Calculated properties

At the r2SCAN, quasi-harmonic to first order, at constant pressure, with the electrons' part, if any level, Fe5Zr [F-43m] shows a heat capacity at constant pressure at 300 K by r2SCAN of 139.8 J/(mol K).
At the r2SCAN+U, harmonic, at constant volume level, CoO(OH) [Pnma] shows a harmonic heat capacity at 298 K by r2SCAN+U of 51.2 J/(mol K).
At the r2SCAN level, P2Ti [Pnma] shows a volume at 300 K of 14.39 Å³/atom, a density at 300 K of 4.22 g/cm³, a static bulk modulus of 135 GPa, a bulk modulus at 0 K of 132 GPa, a bulk modulus at 300 K of 130 GPa and a heat capacity at constant pressure at 300 K of 65.7 J/(mol K). Experimentally, P2Ti (phase not stated) has a density of 4.272 g/cm³ (X-ray).
At the r2SCAN level, La2Pd5Zn12 [R-3m] shows an energy above hull of 60 meV/atom, a cohesive energy of 2.89 eV/atom, a states at Fermi level of 0.49 per eV per atom, an unenhanced Sommerfeld coefficient of 22.0 mJ/(mol K²) and a density of 8.34 g/cm³.
According to PBEsol+DMFT, AuNi2Pt3 [P4/mmm] (7.5 GPa) has an electronic heat capacity coefficient γ of 36.888 mJ/(mol K²).
At the r2SCAN level, B2GdRu3 [P6/mmm] shows an energy above hull of 6 meV/atom, a cohesive energy of 6.37 eV/atom, a states at Fermi level of 0.62 per eV per atom, an unenhanced Sommerfeld coefficient of 8.82 mJ/(mol K²) and a density of 10.14 g/cm³.
At the PBEsol level, Rh [P63/mmc] shows an entropy at 298.15 K of 31.41 J/(mol K). When Rh (Fm-3m) is measured, the standard entropy is 31.5 J/(mol K) (298.15 K, evaluated compilation).
At the r2SCAN level, CuIr2Rh9 [P4/mmm] shows an energy above hull of 27 meV/atom, a cohesive energy of 5.58 eV/atom, a states at Fermi level of 1.13 per eV per atom, an unenhanced Sommerfeld coefficient of 31.9 mJ/(mol K²), a density of 13.92 g/cm³ and a formation energy with spin-orbit coupling of 0.007 eV/atom.
At the r2SCAN level, As2Li4O7 [P-1] shows an isochoric heat capacity (50 K) of 27 J/(mol K), an isochoric heat capacity (100 K) of 78 J/(mol K), an isochoric heat capacity (200 K) of 170 J/(mol K), an isochoric heat capacity (298 K) of 226 J/(mol K), an isochoric heat capacity (600 K) of 291 J/(mol K) and an isochoric heat capacity (1000 K) of 311 J/(mol K).
According to r2SCAN, CdAl4O7 [C2/c] has an isochoric heat capacity (50 K) of 25 J/(mol K), an isochoric heat capacity (100 K) of 72 J/(mol K), an isochoric heat capacity (200 K) of 149 J/(mol K), an isochoric heat capacity (298 K) of 199 J/(mol K), an isochoric heat capacity (600 K) of 265 J/(mol K) and an isochoric heat capacity (1000 K) of 286 J/(mol K).
At the PBEsol+DMFT level, InRh [P6_3/mmc] (in the unit cell of PdIn) shows an electronic heat capacity coefficient γ of 3.842 mJ/(mol K²).
At the r2SCAN+rVV10 level, amorphous As29Se38Te33 (remark: a learned potential made the glass) shows a vibrational entropy at 300 K of 5.48 k_B per atom and a zero-point energy of 22.5 meV/atom.
According to r2SCAN, PdPt3Si2 [Pmc2_1] has an energy above hull of 54 meV/atom, a cohesive energy of 5.78 eV/atom, a states at Fermi level of 0.16 per eV per atom, an unenhanced Sommerfeld coefficient of 2.28 mJ/(mol K²), a density of 14.2 g/cm³ and a formation energy with spin-orbit coupling of -0.671 eV/atom.
According to r2SCAN, La6Cu6O17 [P312] has an energy above hull of 81 meV/atom, a cohesive energy of 5.52 eV/atom, a states at Fermi level of 0.14 per eV per atom, an unenhanced Sommerfeld coefficient of 9.9 mJ/(mol K²) and a density of 6.10 g/cm³.
According to r2SCAN, CuGe2Sc2 [C2/m] has an energy above hull of 49 meV/atom, a cohesive energy of 4.68 eV/atom, a states at Fermi level of 0.47 per eV per atom, an unenhanced Sommerfeld coefficient of 5.50 mJ/(mol K²) and a density of 5.70 g/cm³.
At the PBEsol+DMFT level, Au2CoIn2 [P3m1] shows an electronic heat capacity coefficient γ of 16.390 mJ/(mol K²).